Simulation summary

DFT (PBEsol) gives ordered Si<sub>0.5</sub>Ge<sub>0.25</sub>Sn<sub>0.25</sub> (No. 160) a volume of 24.2 Å³ per atom. r2SCAN+rVV10 predicts that lithium carbide (LiC<sub>8</sub>) (No. 164) has a density ρ of 2.39 g/cm³, a cohesive energy of the solid of 6.98 eV per atom and an electronic density of states at the Fermi level N(E<sub>F</sub>) of 0.109 per eV per atom. DFT (PBEsol) gives niobium hafnium carbide (Nb<sub>2</sub>Hf<sub>2</sub>C<sub>3</sub>) (No. 139) (at the lattice parameters of Nb<sub>2</sub>W<sub>2</sub>C<sub>3</sub>) an average nearest-neighbour interatomic distance of 2.165 angstrom and a mean distance between the hafnium site and the 5 closest atoms of 2.168 angstrom. r2SCAN+rVV10 gives K2Na2TeO5 (C2) an E<sub>f</sub> of -1.66 eV per atom. DFT-LDA gives intermetallic BaAgPb<sub>3</sub> (No. 107) a volume of 29.7 Å³ per atom. r2SCAN meta-GGA gives intermetallic Mg<sub>2</sub>Zr<sub>6</sub>Pt (No. 139) a density ρ of 6.61 g/cm³, an energy relative to competing phases of 60 meV/atom, a cohesive energy of the solid of 5.04 eV per atom and an electronic density of states at the Fermi level N(E<sub>F</sub>) of 0.86 per eV per atom. r2SCAN meta-GGA predicts that intermetallic Os<sub>2</sub>NbIn (No. 225) has a density ρ of 15.04 g/cm³, a cohesive energy of the solid of 6.34 eV per atom and an electronic density of states at the Fermi level N(E<sub>F</sub>) of 0.07 per eV per atom. r2SCAN+rVV10, for the best-conducting or the mean polarisation gives magnesium platinum silicide (MgPtSi) (No. 62) a lowest plasmon energy ħω_p (highest-conductivity or averaged polarization) of 18.63 eV. DFT (PBEsol) gives PbS<sub>2</sub>O<sub>5</sub> (No. 14) ((001) plane strained biaxially by +1%) (remark: doubtful: the k-points may have missed a band edge, or a crossing of bands) a conduction-band effective mass of 1.46 mₑ. rev-vdW-DF2 gives 1T-Nb<sub>2</sub>CS<sub>2</sub> an interlayer sliding barrier of 1.66 meV/Å². DFT (PBE) predicts that Zr4As5S3 (P4mm) has an E<sub>f</sub> of -1.06 eV per atom. r2SCAN meta-GGA gives SnRh<sub>2</sub>SbP<sub>2</sub> (No. 4) a density ρ of 7.55 g/cm³, an energy relative to competing phases of 46 meV/atom, a cohesive energy of the solid of 4.45 eV per atom and an electronic density of states at the Fermi level N(E<sub>F</sub>) of 0.44 per eV per atom. r2SCAN meta-GGA predicts that lithium orthoantimonate (No. 139) ((001) plane strained biaxially by +1.6%) has a mean electronic dielectric constant ε<sub>∞</sub> of 3.862, a polarization-averaged long-wavelength refractive index of 1.965 and a n<sub>e</sub> − n<sub>o</sub> of -0.054. r2SCAN meta-GGA gives K<sub>2</sub>HfB<sub>2</sub>O<sub>6</sub> (No. 166) an ε<sub>∞</sub> of 2.96, a frequency of the softest optical mode at the Brillouin-zone center of 81 cm⁻¹ and an ω<sub>max</sub>(Γ) with LO–TO splitting of 1401 cm⁻¹. HSE06 hybrid DFT gives ordered Ga<sub>0.5</sub>Al<sub>0.5</sub>Sb (No. 115) (at 6 gigapascals) a theoretical bandgap energy of 1.19 eV. Experiment gives unstrained GaAs (zinc blende, F-43m) an electron mass of 0.067 m_e (literature value). DFT (PBEsol) gives gallium monoarsenide (shear strain of +2.25% between the [110] and [001] directions) (remark: doubtful: the gap is so narrow that the bands may be inverted) a conduction-band effective mass of 0.02 mₑ. r2SCAN+rVV10 predicts that intermetallic NaPt<sub>2</sub>Be (No. 194) has a density ρ of 11.34 g/cm³, an energy relative to competing phases of 380 meV/atom, a cohesive energy of the solid of 4.45 eV per atom and an electronic density of states at the Fermi level N(E<sub>F</sub>) of 0.34 per eV per atom. r2SCAN meta-GGA predicts that lithium magnesium nickel oxide (Li<sub>3</sub>MgNi<sub>4</sub>O<sub>8</sub>) (No. 12) has a density ρ of 4.94 g/cm³, an energy relative to competing phases of 19 meV/atom, a cohesive energy of the solid of 4.66 eV per atom and an electronic density of states at the Fermi level N(E<sub>F</sub>) of 0.06 per eV per atom. r2SCAN+rVV10 gives KHPO<sub>3</sub>F (No. 4) a net spin moment of 0.00 Bohr magnetons per atom. DFT (PBE) gives EuNaAsS<sub>4</sub> (No. 40) a theoretical E<sub>g</sub>^dir of 0.15 eV. HSE06@PBE gives antifluorite diberyllium carbide ((001) plane strained biaxially by +0.8%) a theoretical bandgap energy of 1.78 eV. r2SCAN+rVV10 predicts that LuIn$_{11}$P$_{12}$S$_{48}$ (P2, #3) (spin polarization neglected) has a shear modulus of 12.5 GPa and an elastic modulus of 32.4 GPa. DFT-LDA predicts that intermetallic Ta<sub>3</sub>Mo (No. 225) has a volume of 16.5 Å³ per atom. PBE+D3(BJ) predicts that a nanosheet of beta-indium(II) selenide (3-layer) has a cleaving energy of 0.29 J m-2. r2SCAN meta-GGA gives intermetallic ThAu<sub>2</sub>Pb (No. 225) a net spin moment of 0.00 Bohr magnetons per atom. As measured, YScO3 (amorphous) has a static permittivity of 17 (film). r2SCAN meta-GGA predicts that perovskite yttrium orthoscandate has a static k value of 26.1. r2SCAN+rVV10 gives iron chromium fluoride (FeCrF<sub>6</sub>) (No. 102) a density ρ of 3.86 g/cm³, an energy relative to competing phases of 40 meV/atom and a cohesive energy of the solid of 4.60 eV per atom. DFT (PBEsol) predicts that full-Heusler Pd<sub>2</sub>LiGe has an electronic density of states near the Fermi level (within about 0.2 eV) of 0.443 states/eV per atom and a Fermi-surface average of v<sub>F</sub> of 7.204 10⁵ m/s. r2SCAN+rVV10 gives ZnBeSi2O6 (R-3) an E<sub>f</sub> of -2.61 eV per atom. As measured, Cs3MnBr5 (I4/mcm) has a volume of 39.83 Å³/atom (diffraction). DFT (PBE) predicts that cesium manganese bromide (Cs<sub>3</sub>MnBr<sub>5</sub>) (No. 140) has a volume of 42.5 Å³ per atom. Measurements on TiMn2 (P63/mmc) find a formation enthalpy of -86.75 kJ/mol (298 K, drop calorimetry). DFT (PBEsol) gives intermetallic TiMn<sub>2</sub> (No. 194) an E<sub>f</sub> of -0.27 eV per atom. r2SCAN+rVV10 gives SrCaAg2I6 (R-3) a density ρ of 4.63 g/cm³, an energy relative to competing phases of 61 meV/atom and a cohesive energy of the solid of 3.11 eV per atom.